First-principles data

Q: What does r²SCAN+U give for BeFeCl5 (C2/c)?
A: The theoretical smallest direct gap is 2.04 eV.

Task: estimate the DFT-r2SCAN result for UCoP2 (P4/nmm).
Answer: net magnetization 0.66 μ_B/atom

Task: estimate the DFT-r2SCAN result for β-ZrSi (Cmcm, #63).
Answer: r2SCAN electron-phonon resistivity at 300 K in the lowest-resistivity direction 11.42 μΩ·cm, r2SCAN electrical resistivity anisotropy ratio (max/min) 1.31, phonon-limited resistivity at 77 K from the Ziman formula (r2SCAN) 1.29 μΩ·cm, phonon-limited temperature coefficient of resistivity α (300 K) 0.40 % per K, Drude relaxation time at 300 K (r2SCAN) 27.1 fs and Drude plasma frequency calculated with r2SCAN 3.67 eV

Task: estimate the HSE (33% exact exchange) defect energies in mass action result for Li-doped ZnTe (10^19.4 cm⁻³) grown at 800 °C with an anion share of 1 (remark: in holes, at the solubility limit).
Answer: base-10 logarithm of the doping limit per cm³ 19.41

Q: What does r²SCAN+rVV10 give for BeKP (C2/m, #12)?
A: The enthalpy of formation is -0.59 eV per atom.

Q: What does DFT-PBEsol give for a neutral scandium vacancy (site 2 of 2) in GeSc$_4$Te$_7$ (P$\bar{3}$m1, #164) (supercell size: 36 atoms) (remark: doubtful: the moment doesn't fit the electron count, so bands are partly filled on this k-mesh)?
A: The theoretical electronic gap between occupied and empty levels is 0.000 eV.

Task: estimate the DFT-r2SCAN result for FeSbTe (P21/c).
Answer: enthalpy of formation 0.02 eV per atom

Task: estimate the DFT-r2SCAN result for TlPdNb2O8 (P-1).
Answer: net magnetization 0.00 μ_B/atom

Q: What does DFT-r2SCAN give for EuZr2NbN4 (P63/mmc) (remark: the magnetic order is undecided)?
A: The largest atomic magnetic moment is 6.57 μB, the saturation magnetization is 0.82 T, the Fermi-level spin polarization magnitude is 23 % and the FM stabilisation energy against the most favourable competing order is 3 meV per magnetic atom.

Task: estimate the DFT-PBEsol result for wurtzite MgSe (P6$_3$mc, #186) (under 1.5 GPa).
Answer: frequency of the lowest Γ-point optical mode (negative values denote imaginary frequencies) 50.86 1/cm, average κ$_L$ at 300 K 13.46 W/mK, lattice thermal conductivity perpendicular to the c axis at 300 K 12.35 W/mK and directionally averaged lattice thermal conductivity at 300 K without isotope scattering 14.23 W/mK

Task: estimate the PBE+D3 result for Al$_2$NP (R3m, #160) (remark: doubtful: it includes the strain energy of another functional's geometry).
Answer: enthalpy of formation -0.77 eV per atom

Task: estimate the DFT-PBE result for C15 Mg$_2$La.
Answer: mean atomic volume 28.3 Å^3/atom
Experimentally, it has a volume of 28.49 Å³/atom (295 K, diffraction).

Task: estimate the r²SCAN+U result for MoFe$_{15}$O$_{24}$ (P1, #1).
Answer: largest atomic magnetic moment 3.91 μB

Task: estimate the DFT-HSE06 result for Cs$_3$As (Cmcm, #63).
Answer: theoretical smallest direct gap 1.27 eV

Task: estimate the DFT-r2SCAN result for antifluorite Li$_2$O (without spin polarization).
Answer: theoretical density 2.06 g/cm^3 and energy of cohesion 3.97 eV per atom
In the lab, Li2O (CaF2 type, Fm-3m) shows a density of 2.013 g/cm³. In the lab, Li2O (Fm-3m) shows a cohesive energy of 279.7 kcal/mol, or 4.043 eV per atom.

Q: What does PET-OMat-S (machine-learned potential) give for the (11-20) surface of LaI (P63/mmc) (9.9 Å film)?
A: The surface formation energy is 0.47 J/m².

Q: What does mBJ give for Mg$_2$BaSb$_2$ (P$\bar{3}$m1, #164) ((0001) biaxial strain, ε = -0.8%)?
A: The theoretical lowest direct bandgap is 2.006 eV.

Q: What does RPBE give for the (31-1) surface of Tb2Mo2C3 (C2/m)?
A: The adsorption energy of atomic hydrogen at the GGA-RPBE level is -0.88 eV, the adsorption energy of atomic nitrogen at the GGA-RPBE level is -0.95 eV and the RPBE adsorption energy difference E$_{ads}$(H) − E$_{ads}$(N) is 0.07 eV.

Task: estimate the DFT (LDA) result for AlS$_2$CN (P2$_1$/m, #11).
Answer: static dielectric constant ε$_0$ 12.2

Task: estimate the r²SCAN+rVV10 result for As2FMnTa (#46).
Answer: mean atomic volume 17.7 Å^3/atom

Task: estimate the DFT-r2SCAN result for calcium fluosilicate (CaSiF6) (R3m).
Answer: theoretical smallest direct gap 7.78 eV

Q: What does DFT-HSE06 give for RaCd2As2 (I4/mmm)?
A: The theoretical smallest direct gap is 0.60 eV.

Task: estimate the DFT-r2SCAN result for ReTiScC$_3$ (P$\bar{6}$m2, #187).
Answer: enthalpy of formation -0.55 eV per atom

Q: What does DFT-PBE give for Mn$_2$NaF$_6$ (P$\bar{1}$, #2)?
A: The theoretical smallest direct gap is 0.40 eV.

Task: estimate the DFT-r2SCAN result for AlTlLiF$_5$ (Cc, #9).
Answer: net magnetization 0.00 μ_B/atom

Q: What does rigid-ion Morse (force field) give for CaLi$_2$SiO$_4$ (I$\bar{4}$2m, #121)?
A: The mean atomic volume is 10.5 Å^3/atom.
Experimentally, it has a volume of 10.33 Å³/atom (diffraction).

Task: estimate the DFT-PBEsol result for ordered Sr$_{0.5}$Ca$_{0.5}$Mg$_2$Sb$_2$ (C2/m, #12).
Answer: enthalpy of formation -0.73 eV per atom

Q: What does r²SCAN+rVV10 give for BeTe (F$\bar{4}$3m, #216)?
A: The net magnetization is 0.00 μ_B/atom.

Q: What does r²SCAN+rVV10 give for U$_2$BaO$_7$ (I4$_1$/amd, #141)?
A: The enthalpy of formation is -3.40 eV per atom.
Measurements on it find a formation enthalpy of -3237.2 kJ/mol, or -3.3551 eV/atom (298.15 K, solution calorimetry).

Task: estimate the DFT (LDA) result for β-Sn (I41/amd).
Answer: bulk modulus B$_0$ 58 GPa
Experiment gives it a bulk modulus of 56.6 GPa (β-Sn (white), 295 K).

Task: estimate the r²SCAN+rVV10 result for Cs$_2$Po (P$\bar{6}$2m, #189).
Answer: theoretical density 4.83 g/cm^3, E$_{compound}$ − E$_{competing}$ phases 8 meV/atom and energy of cohesion 2.46 eV per atom

Q: What does DFT-PBE give for Ga$_2$Ni$_6$Si (P$\bar{6}$2m, #189)?
A: The shear modulus is 62 GPa and the modulus of elasticity is 165 GPa.